Calculated properties

DFT-r2SCAN run on hexagonal CsScCl3 (space group P63/mmc) finished: bulk elastic modulus = 19 GPa
DFT-PBE run on rock-salt ZrN (space group Fm-3m) finished: bulk elastic modulus = 250 GPa; vs measured: bulk modulus 216 GPa (single crystal, from measured single-crystal elastic constants)